Calculated properties

Task: estimate the PBEsol+DMFT result for MoW4C4 (I4/m, no. 87).
Answer: γ_el 12.672 mJ/(mol K²)

Q: What does PBEsol+DMFT give for Al3AgCo2 (P4/mmm, no. 123)?
A: The γ_el is 10.416 mJ/(mol K²).

Q: What does PBEsol+DMFT give for PdOsP (F-43m, no. 216)?
A: The γ_el is 2.664 mJ/(mol K²).

Q: What does PBEsol+DMFT give for Ag2CdPd4 (Immm, no. 71)?
A: The γ_el is 7.091 mJ/(mol K²).

Q: What does PBEsol+DMFT give for the (10-10) surface of layered LiMoO2 (R-3m) (5.6 Å film)?
A: The γ_el is 4.324 mJ/(mol K²).

Q: What does PBEsol+DMFT give for IrMn3Ti2Hf2 (Pmmm, no. 47) (under biaxial strain of +0.8% in the (100) plane)?
A: The γ_el is 23.296 mJ/(mol K²).

Task: estimate the PBEsol+DMFT result for Ga2NbZr3C2 (P3m1, no. 156).
Answer: γ_el 7.128 mJ/(mol K²)

Q: What does PBEsol+DMFT give for CoPt2Ni (P4/mmm)?
A: The γ_el is 78.96 mJ/(mol K²).

Experiment gives LaNi2P2 (I4/mmm) a Sommerfeld coefficient of 7.4 mJ/(mol K²) (at low temperatures, from the heat capacity, on a polycrystal).
Q: What does PBEsol+DMFT give for LaNi2P2 (I4/mmm) (at 7.5 GPa)?
A: The γ_el is 4.550 mJ/(mol K²).

Q: What does PBEsol+DMFT give for CoFe3N4 (P-43m, no. 215) (under biaxial strain of +0.5% in the (001) plane)?
A: The γ_el is 13.712 mJ/(mol K²).

Task: estimate the PBEsol+DMFT result for IrRuTaMg (F-43m, no. 216).
Answer: γ_el 0.252 mJ/(mol K²)

Q: What does PBEsol+DMFT give for CoIr2Sc (C2/m, no. 12)?
A: The γ_el is 21.260 mJ/(mol K²).

As measured, Nb0.5Zr0.5 (alloy, Im-3m) has a Sommerfeld coefficient of 8.5 mJ/(mol K²) (polycrystal, arc-melted, annealed at 1000 C).
Task: estimate the PBEsol+DMFT result for ZrNb (Imma).
Answer: γ_el 9.260 mJ/(mol K²)

Q: What does PBEsol+DMFT give for Co3Pt (Imm2, no. 44)?
A: The γ_el is 70.32 mJ/(mol K²).

Task: estimate the PBEsol+DMFT result for PdScP(10-10) surface (P-62m, no. 189) (5.7 Å thick layer).
Answer: γ_el 3.429 mJ/(mol K²)

Q: What does PBEsol+DMFT give for MnRu2Li (R-3m) (at 3 GPa)?
A: The γ_el is 22.244 mJ/(mol K²).

Q: What does PBEsol+DMFT give for WNb2Si6 (C222, no. 21) (using the V2WSi6 cell parameters)?
A: The γ_el is 7.398 mJ/(mol K²).

Task: estimate the PBEsol+DMFT result for Mo3S4Se2 (P3m1, no. 156).
Answer: γ_el 8.217 mJ/(mol K²)

Q: What does PBEsol+DMFT give for NbS (P-6m2) (+1% biaxial strain in the (10-10) plane)?
A: The γ_el is 3.758 mJ/(mol K²).

Q: What does PBEsol+DMFT give for Ti4N (Pm-3m, no. 221) (using the Zr4N cell parameters)?
A: The γ_el is 25.085 mJ/(mol K²).

Q: What does PBEsol+DMFT give for TaWTiC3 (P3m1, no. 156)?
A: The γ_el is 5.118 mJ/(mol K²).

Task: estimate the PBEsol+DMFT result for Al3Pt2Nb (P4/mmm, no. 123).
Answer: γ_el 6.228 mJ/(mol K²)

Q: What does PBEsol+DMFT give for TiW5N6 (P3m1, no. 156)?
A: The γ_el is 11.84 mJ/(mol K²).

Task: estimate the PBEsol+DMFT result for GaZnV (P6_3/mmc, no. 194) (at p = 1.5 GPa).
Answer: γ_el 28.035 mJ/(mol K²)